r2SCAN meta-GGA gives Ga2Ni5Zn (Cmmm) a C11 of 243 GPa, a C12 of 159 GPa, a C13 of 162 GPa, a C22 of 271 GPa, a C23 of 131 GPa and a C33 of 277 GPa. HSE06+SOC gives conduction electrons in HfO2 (P4_2/nmc) a maximum power factor divided by relaxation time at room temperature of 7.2 ×10¹⁰ W/(m K² s), a maximum power factor divided by relaxation time at 600 K of 24 ×10¹⁰ W/(m K² s) and a maximum power factor divided by relaxation time at 900 K of 50 ×10¹⁰ W/(m K² s). r2SCAN meta-GGA predicts that AsCsGa2O9RbTa (P2_1) has a total magnetic moment per atom of 0.0 μB/atom. r2SCAN meta-GGA gives Hf2Pd (I4/mmm) an average volume per atom of 19 A^3/atom. As measured, it has a volume of 19.48 Å³/atom (diffraction). r2SCAN meta-GGA predicts that NiAlON (P4/nmm) has a worst-axis resistivity scaling figure of merit ρ0 × λ of 223 ×10⁻¹⁶ Ω m². r2SCAN+rVV10 predicts that Ba3Se4I2 (C2/c) (remark: without LO-TO splitting) has a highest-frequency Γ mode without LO–TO splitting of 262 cm^-1. DFT (PBEsol) predicts that GaH4Rb (F-43m) (+1% (111) biaxial strain) has a lowest zone-centre optic mode frequency (negative when imaginary) of 77.24 cm^-1, a direction-averaged optical dielectric constant of 2.802, a n∞ (orientational average) of 1.674 and a birefringence (ne − no) of 0.002. r2SCAN meta-GGA gives Zr8Ni3Au (C222) an interband imaginary permittivity ε″ at 3 eV of 15 and an interband imaginary permittivity ε″ at 5 eV of 7.8. DFT (PBEsol) predicts that Au2Ba3OSr (P1) has an enthalpy of formation of -1.1 eV per atom. r2SCAN meta-GGA predicts that Mg2SiSnSr2 (P2_1/m) has a theoretical E_gap of 0.0 eV. r2SCAN meta-GGA predicts that Hg2BeSTe2 (I-4m2) has a G_Hill of 19.71 GPa, a Young's modulus E in the Hill approximation of 52.45 GPa, an elastic stiffness constant C11 of 82.61 GPa, an elastic stiffness constant C12 of 26.09 GPa and an elastic stiffness constant C13 of 43.28 GPa. r2SCAN+D3(BJ) predicts that As2Bi4Se3 (P-3m1) ([1-100] axis strained uniaxially by -3%) has a strain energy of 6.431 meV per atom and an axial stress under uniaxial loading (tensile positive) of -2.413 GPa. r2SCAN+rVV10 predicts that a random substitutional alloy of HfxZr1−xSe3 (x = 0.5) (P2_1/m) has an enthalpy of formation of -1.2 eV per atom. r2SCAN meta-GGA predicts that the (001) surface plane of Cr5Se8 (C2/m) (terminated by a half layer of Se over Cr) has a work function of 5.7 eV. HSE06 hybrid DFT predicts that a Ti-for-Ge substitution (Ti_Ge) in amorphous O0.6667Ge0.3333 (remark: this method failed its lab check; a learned potential made the glass) has a σ of ε(+1/0) − E_VBM over sites of 0.26 eV and a σ of ε(-1/-2) − E_VBM over sites of 1.18 eV. BEEF-vdW gives CaFe2Ni3 (P6/mmm) a DOS within ~0.4 eV of EF of 0.812 states/eV per atom, a spin polarisation in the vicinity of the Fermi level of -63.91 % and a maximum site-projected spin moment of 2.747 Bohr magnetons. r2SCAN+rVV10 with HSE06 band edges gives F on S's site in CsPrS2 (R-3m) (in the growth that favours it most) (remark: further charges may be stable) an energy of formation for net charge +1 with the electron chemical potential at the VBM of -2.03 eV and an energy of formation for net charge 0 with the electron chemical potential at the VBM of 0.93 eV. r2SCAN meta-GGA gives paratellurite (O2Te) a highest polar LO phonon frequency of 800 cm^-1. r2SCAN meta-GGA gives NbFeCoIn (F-43m) an interband imaginary permittivity ε″ at 3 eV of 23 and an interband imaginary permittivity ε″ at 5 eV of 8.3. PBEsol+SOC predicts that CuPSe (Pmn2_1) has a DOS within ~0.2 eV of EF of 0.414 states/eV per atom. r2SCAN meta-GGA predicts that CoIrRhV (Pmmm) (+0.8% (001) biaxial strain) has an average volume per atom of 13 A^3/atom. r2SCAN+rVV10 shifted to the HSE06 gap predicts that BF6In3 (Cmcm) has a long-wavelength limit of the optical refractive index n∞ of 1.96, an ε∞ of 3.85, a refractive index at 589 nm of 2.12, an optical anisotropy Δn in the long-wavelength limit of 0.287, a birefringence value (Δn) at λ = 589 nm of 0.445 and an Abbe number Vd of 7.0. optB88-vdW gives Br (P2_1/c) (remark: without LO-TO splitting) a highest-frequency Γ mode without LO–TO splitting of 222 cm^-1. When Br (Cmce) is measured, the highest zone-centre phonon is 302 cm⁻¹ (Raman spectroscopy). r2SCAN meta-GGA gives BiPd3Sr2 (R-3m) a mean Bader atomic volume of strontium of 19.0 Å³, a mean Bader atomic volume of palladium of 23.8 Å³ and a mean Bader atomic volume of bismuth of 27.9 Å³. r2SCAN meta-GGA gives IrRhSn2Ta2 (Pm) a C11 of 298 GPa, a C12 of 136 GPa, a C13 of 132 GPa, a C22 of 299 GPa, a C23 of 131 GPa and a C33 of 303 GPa. r2SCAN meta-GGA predicts that Al2Au2NiPdTi2 (P-4m2) has an interband imaginary permittivity ε″ at 0.5 eV of 30, an interband imaginary permittivity ε″ at 0.75 eV of 38, an interband imaginary permittivity ε″ at 1 eV of 31, an interband imaginary permittivity ε″ at 1.25 eV of 19, an interband imaginary permittivity ε″ at 1.5 eV of 14 and an interband imaginary permittivity ε″ at 2 eV of 13. r2SCAN+rVV10 gives orthorhombic InS(010) covered by rhombohedral BaTiO3(11-20) a work of interfacial separation of 1.03 J/m^2, a minimum interfacial distance of 2.13 Å and an interface dipole potential step ΔV of -2.37 eV. BEEF-vdW gives Al3C (R-3m) an enthalpy of formation of 0.0 eV per atom. HSE06 hybrid DFT gives the neutral In vacancy (V_In) (site 2 of 3) in As2Ga5In3P6 (R3m) (48-atom supercell) (remark: doubtful: the moment doesn't fit the electron count, so bands are partly filled on this k-mesh) a theoretical energy gap between occupied and unoccupied states of 0.000 eV, a total magnetic moment per cell of 1.999 Bohr magnetons and a maximum site-projected spin moment of 0.342 Bohr magnetons. r2SCAN and HSE06 predicts that Eu7Cl2F12 (P-6) has a maximum squared thickness-shear coupling factor of 2.5 %, a max. e31,f (clamped film) of 0.38 C m⁻² and a highest figure of merit for piezoelectric energy harvesting of 1.7 GPa. r2SCAN meta-GGA gives Ag2O6SrTe (P2_1/c) a largest spin magnetic moment in an atom-centered sphere of 0.29 Bohr magnetons. HSE06 hybrid DFT gives an Al-for-Si substitution next to a P-for-Si substitution (Al_Si–P_Si) in zircon-type HfO4Si (remark: Al_Si–P_Si(-4) has rearranged away from the named sites; some electrons of Al_Si–P_Si(-4) may be the host's own; some electrons of P_Si(-3) may be the host's own) a binding energy of the complex for (Al_Si-P_Si)′′′′ from Al_Si′ + P_Si′′′ (positive means attraction) of -0.70 eV.